Compound; Space group; System; expt.; Theory; Remark; Result
SrVO2(PO4); C2; -; -; DFT-r2SCAN; -; "D_calc 3.68 g/cm³; cohesive energy E_c 5.75 eV/atom"
TiSiO₄; Cmmm, orthorhombic; -; -; DFT-PBEsol; -; "orientationally averaged effective hole mass (harmonic average) 1.773 m_0; arithmetic mean of the Voigt and Reuss shear moduli 149.7 GPa; modulus of elasticity (Hill average) 375.9 GPa"
AlInSiS₄; P4̄2c, tetragonal; -; -; DFT-r2SCAN; -; net magnetic moment μ 0.00 Bohr magnetons per atom
LiBO2; I-42d; (110) surface; -; DFT-r2SCAN; -; surface energy γ 0.89 J/m2
anatase TiO₂; -; at 2.5 GPa; TiO2 (anatase, I41/amd) at ambient pressure: hole mass 0.8 m_e; DFT-r2SCAN; -; orientationally averaged effective hole mass (harmonic average) 1.436 m_0
B3NP2; Imm2; -; -; DFT-PBEsol; -; "D_calc 3.153 g/cm³; mean distance to the closest neighbouring atom 1.715 Å; a 2.992 Å; b-axis length 9.012 Å; lattice parameter c 4.235 Å; mean distance between the B site and its first-shell neighbors 1.753 Å"
Y₃ONSe₂; C2/m, monoclinic; -; -; DFT-r2SCAN; -; "D_calc 5.19 g/cm³; energy relative to competing phases 2 meV atom⁻¹; cohesive energy E_c 6.16 eV/atom"
RuNi₂CaB₂; P6/mmm, hexagonal; -; -; DFT-r2SCAN; -; "D_calc 6.68 g/cm³; cohesive energy E_c 5.40 eV/atom; total density of states (TDOS) at E_F 0.28 per eV per atom"
CaGaGeH; P3m1; -; -; PET-OMAD-S (machine-learned potential); -; "elastic stiffness coefficient c44 33.57 GPa; ν_H 0.244; longitudinal sound velocity v_l (polycrystalline) 4.681 km s⁻¹; transverse elastic wave velocity in the polycrystal 2.724 km s⁻¹; θ_D from elastic constants 350.4 K"
Pd₂LiSb; Fm3̄m, cubic; -; -; DFT-r2SCAN; -; "bandwidth of hyperbolic dispersion 0.00 eV; lowest plasma energy E_p over electric-field directions 6.94 eV; variation of reflectance R with polarisation at 633 nm 0 points; second-largest principal plasma energy ħω_p as a fraction of the largest 1"
rhombohedral Ni₃S₂; -; -; -; r2SCAN, for the best-conducting or the mean polarisation; above a zero of ε1 at 0.38 eV that is too damped to count; lowest plasmon energy for the electric field along the most conductive direction or averaged over directions 22.29 eV
MgSO₄; P4̄3m, cubic; -; -; DFT-HSE06; -; theoretical bandgap 6.99 eV
ordered Si₀.₅Ge₀.₅; Ama2, orthorhombic; -0.8% uniaxial strain along [100]; -; DFT-r2SCAN; -; "E(ε) − E(0) 0.746 meV atom⁻¹; uniaxial stress (tension positive) -1.295 GPa"
BaPd2P2; P4/mmm; -; -; DFT-PBEsol; -; theoretical bandgap 0.00 eV
GaScAlN₃; I4mm, tetragonal; -; -; PET-MAD-S 1.6 (machine-learned potential); -; mean atomic volume 9.7 Å³ per atom
antiperovskite K₃OI; -; at 2 GPa; K3OI (Pm-3m) at ambient pressure: volume 29.49 Å³/atom (diffraction); DFT-r2SCAN; -; mean atomic volume 27.5 Å³ per atom
GaGeSiP; R3m; -; -; DFT-r2SCAN; -; "high-frequency dielectric constant 11.42; lowest zone-center optical phonon frequency 83 cm-1; highest phonon frequency at Γ with the non-analytical term correction 479 cm-1; dielectric factor 1/ε∞ − 1/ε0 in the Fröhlich coupling 0.0073"
B₂NP; P3m1, trigonal; (112̄0) slab, 7.2 Å film; -; DFT (LDA); -; theoretical minimum direct band gap 1.139 eV
SnK₂F₆; P3̄m1, trigonal; -; -; DFT-r2SCAN; without LO-TO splitting; highest phonon wavenumber at q = 0 (without LO–TO splitting) 573 cm-1
Ru3RhAl4; Im-3m; Cu substituting for Rh, 1 in 4; -; DFT (LDA); -; density of states within about 0.4 eV of the Fermi energy 0.622 states/eV per atom
Pt₂NaSe₃; P6₃mc, hexagonal; -; -; DFT-HSE06; -; net magnetic moment μ 0.00 Bohr magnetons per atom
V₂Rb₂HCl₅; Amm2, orthorhombic; -; -; r2SCAN+U+rVV10; -; mean atomic volume 24.1 Å³ per atom
bcc Li; -; -; shear modulus 4.24 GPa (bcc, 298 K), Young's modulus 11.7 GPa (bcc), C11 13.42 GPa (bcc, single crystal, 298 K), C12 11 GPa (A2, single crystal, 298 K, adiabatic); DFT-PBEsol; -; "density of states within about 0.2 eV of the Fermi energy 0.480 states/eV per atom; average Fermi velocity 8.385 10⁵ m/s; arithmetic mean of the Voigt and Reuss shear moduli 4.31 GPa; modulus of elasticity (Hill average) 11.69 GPa; elastic stiffness coefficient c11 14.61 GPa; elastic stiffness coefficient c12 13.11 GPa"
Lu₈B₁₈O₂₇Cl₂₄; P3, trigonal; -; -; r2SCAN+rVV10; -; "shear modulus μ 14 GPa; elastic modulus (E) 36 GPa"